Simulation summary

At the HSE06 hybrid DFT level, tetragonal Ca7Ti8SnO24 (No. 119) shows a calculated band gap of 2.72 eV. At the r2SCAN meta-GGA level, CaRu4Si2 (Cmmm) shows an interband ε2 at 3 eV of 25 and an interband ε2 at 5 eV of 7.4. According to r2SCAN+rVV10, orthorhombic ZnGaSnSb3 (No. 44) has an average on-site force constant of Zn of 95 N/m, an average on-site force constant of Ga of 115 N/m, an average on-site force constant of Sn of 139 N/m and an average on-site force constant of Sb of 136 N/m. At the r2SCAN meta-GGA level, monoclinic WCo5Ir2B2 (No. 12) shows a bulk elastic modulus of 267 GPa. According to r2SCAN+rVV10, tetragonal Na2MnGe2Se6 (No. 140) (at T = 300 K) has a phononic part of the thermal conductivity of 0.97 W/mK, a κ_lat without phonon-isotope scattering of 0.99 W/mK, a lattice thermal conductivity at a grain size of 100 nm of 0.79 W/mK, a phonon thermal diffusivity of 0.64 mm²/s, a volumetric specific heat at constant volume of 1.52 MJ/(m³ K) and a heat-capacity-weighted mean anharmonic linewidth relative to frequency (%) of 4.6. According to r2SCAN+rVV10 with HSE06 band edges, the tetragonal InGaP2(100) [zincblende (110)]/tetragonal AlGaAs2(100) [zincblende (110)] interface (remark: not checked against measurements) has a barrier height for holes going from the film to the substrate of -0.11 eV and a barrier height for electrons going from the substrate to the film of -0.08 eV. According to a Pourbaix diagram (r2SCAN, with tabulated energies of ions and oxides), Ti5Si4 (P41212) (pH: 7) has a Gibbs free energy relative to the stable Pourbaix phases at 1.23 V and pH 7 of 8.30 eV per atom, an atomic fraction lost to dissolution or gas evolution at pH 7 and 1.23 V (excluding O and H) of 44 % and a volume ratio of oxygen-containing solid products to the parent phase at pH 7 and 1.23 V of 1.1. At the r2SCAN meta-GGA level, rhombohedral TiW2N3 (No. 155) shows a theoretical density of 12.81 g/cc, a cohesive energy per atom of 6.74 eV per atom and a density of states at the Fermi level of 0.37 per eV per atom.